RbCuPuCl5 [C2/c] / r2SCAN+U / average volume per atom: 31 Å³ per atom
monoclinic C4H4ClN3 [P21/c] / r2SCAN+rVV10 / average volume per atom: 11 Å³ per atom [measured: volume = 11.87 Å³/atom (294 K, diffraction)]
triclinic Na14Ho13F53 [P1] / r2SCAN0 / average volume per atom: 13 Å³ per atom
cubic calcium hydride fluoride (CaHF) [F-43m] / SCAN+rVV10 / average volume per atom: 13 Å³ per atom
CsCl-type cesium iodide [Pm-3m] / RPBE / average volume per atom: 58 Å³ per atom [measured: volume = 47.62 Å³/atom (diffraction)]
tetragonal LaIr2GeAs [P4/nmm] / r²SCAN / average volume per atom: 19 Å³ per atom
cubic Tl3PaF8 [Pm-3m] / r²SCAN / average volume per atom: 19 Å³ per atom
monoclinic Nb16V15SbO80 [Cm] / r²SCAN / average volume per atom: 17 Å³ per atom
tetragonal CuSiP2 [P-4m2] / r²SCAN / average volume per atom: 18 Å³ per atom
rhombohedral selenium [R-3], at 4 gigapascals / vdW-DF3-opt2 / average volume per atom: 23 Å³ per atom [measured: Se (R-3) at ambient pressure: volume = 27.51 Å³/atom (diffraction)]
orthorhombic Li5AgO4 [Fddd] / r²SCAN / average volume per atom: 10 Å³ per atom
Si [P21/m], at 6 GPa / GGA-PBEsol / average volume per atom: 19 Å³ per atom [measured: Si (Fd-3m) at ambient pressure: volume = 20.02 Å³/atom (298 K, diffraction)]
orthorhombic TiPSe [Immm] / GGA-PBEsol / average volume per atom: 16 Å³ per atom
tetragonal InGa2Al2Sb5 [I-4m2] / DFT-LDA / average volume per atom: 30 Å³ per atom
hieratite (potassium hexafluorosilicate) / r²SCAN / average volume per atom: 14 Å³ per atom [measured: volume = 14.99 Å³/atom (diffraction)]
rhombohedral SrCaBi2O6 [R3] / rev-vdW-DF2 / average volume per atom: 16 Å³ per atom